Formula; Space group; Case; observed; Theory; Remark; Result
Na6S2O9; I4/mmm; Se at the O position (6-fold site), 1 out of 18; -; mTASK; -; "strong optical absorption onset E_onset at 10 μm⁻¹ 8.528 eV; R at 589 nm 3.099 %; n at 589 nm 1.427; k (589 nm) 0.000; n at 193 nm 1.542; k (193 nm) 0.003"
NaAg5Br8; I-4; -; -; r²SCAN+rVV10; -; ρλ along the worst axis 81.2 ×10⁻¹⁶ Ω m²
barium disilicide; P6/mmm; biaxially strained by -3% in the (11-20) plane, cell otherwise fixed; unstrained BaSi2 (Pnma): band gap = 1.3 eV; M06-SX; -; theoretical band gap Eg 0.00 eV
Ti4Al3; P6/mmm; -; -; HISS; -; volume per atom 15.9 Å^3/atom
Rb3Cd2Cl2F5; I4/mmm; -; -; r²SCAN; -; E_form -2.51 eV/atom
La2YSc; R3m; -; -; r²SCAN; -; volume per atom 32.8 Å^3/atom
MoN; Pm-3m; -; -; r²SCAN; -; NN Mo–N separation 2.05 angstrom
Ti6In2N; P-3m1; P = 4.5 GPa; -; r²SCAN; -; "lattice parameter a 5.860 angstrom; c 4.751 angstrom; mass density 6.239 g/cm3; mean nearest-neighbour distance 2.257 angstrom; shortest Ti–X distance (X in the first shell) 2.068 angstrom; first-shell Ti bond distance (max.) 2.068 angstrom"
SrSn3S4; Pm; -; -; r²SCAN+rVV10; without LO-TO splitting; highest phonon wavenumber at q = 0 (without LO–TO splitting) 306 cm-1
Tl2ScNb6Cl18; R-3; -; -; r²SCAN; -; "hull distance 3 meV per atom; crystal binding energy relative to isolated atoms 4.21 eV/atom; mass density 4.34 g/cm3; ΔHf (incl. SOC) -1.602 eV/atom"
Ce3NiGe2; Pnma; -; -; r²SCAN; -; volume per atom 24.5 Å^3/atom
Cs2PdH6; Fm-3m; on the lattice of Rb2PdH6; -; HSE06+BSE; -; refractive index at 589 nm including excitonic effects 2.013
kyanite-type Al2GeO5; -; at a temperature of 600 K; -; r²SCAN; -; "median mean free path Λ of thermal energy carriers 48 nm; median velocity of the phonons responsible for heat conduction 4.9 km s⁻¹; median relaxation time of heat-carrying phonons 9.1 ps"
BiInSe3; R3m; -; BiInSe3 (alloy, R-3m): band gap = 0.85 eV (film, optical); HSE; -; "theoretical minimum direct energy gap 1.27 eV; theoretical Eg^SOC 0.65 eV"
LaNiCuSi2; P4/nmm; -; -; r²SCAN; -; electronic density of states near the Fermi level (within about 0.4 eV) 0.386 states/eV per atom
LiOH·H2O; C2/m; -; volume = 7.59 Å³/atom (diffraction); optB86b-vdW; -; volume per atom 7.6 Å^3/atom
Co5AlSi2; P4/mmm; double counting: fixed, bands: pbesol, kelvin: 600; -; PBEsol+DMFT at 600 K with a fixed double counting, paramagnetic; -; "theoretical paramagnetic-phase band gap from dynamical mean-field theory 0.0 eV; mass renormalisation factor within DMFT 3.43; γ per formula unit (DMFT) 69.2 mJ/(mol K²); maximum persistent local magnetic moment along one axis in the paramagnetic state (DMFT) 1.40 μB; largest instantaneous local magnetic moment along one axis from DMFT 1.79 μB"
InSbS3; Cmc2_1; in the unit cell of InAsS3; -; HSE06+D3(BJ); -; lowest zone-centre optic mode frequency (negative when imaginary) 48.81 cm-1
Im-3m Ta(110)/R3m BaTiO3(11-20) Schottky contact; -; -; -; r²SCAN+rVV10 with HSE06 band edges; this method failed a lab check: a barrier's change between two metals on one substrate; "n-type Schottky barrier height 0.245 eV; p-type Schottky barrier height 3.42 eV"
CsPb2VBr8; P-1; -; -; r²SCAN+U+rVV10; -; V spin moment magnitude (with SOC) 1.85 μB
amorphous Ga22S30Se27Te21; -; -; -; r²SCAN+rVV10; a learned potential made the glass; ρ 4.32 g/cm3
Pnma YCuS2(100)/Fm-3m PbS(100) heterostructure; -; -; -; r²SCAN+rVV10 with HSE06 band edges; -; "valence band offset Ev(YCuS2) − Ev(PbS) -1.05 eV; conduction band offset Ec(YCuS2) − Ec(PbS) 1.16 eV"
NaZnSiO3(OH); P2_12_12_1; n-type carriers; -; r²SCAN + SOC; -; "thermoelectric power (TEP) at 600 K with doping of 1e+18 per cubic centimetre -482 uV/K; thermoelectric power (TEP) at 600 K with doping of 1e+19 per cubic centimetre -287 uV/K; thermoelectric power (TEP) at 600 K with doping of 1e+20 per cubic centimetre -115 uV/K"
NbPd9Zn2; P4/mmm; -; -; r²SCAN; -; "partial DOS of Nb 4d states at EF per eV and Nb atom 0.65; partial DOS of Pd 4d states at EF per eV and Pd atom 0.69; partial DOS of Zn 3d states at EF per eV and Zn atom 0.012"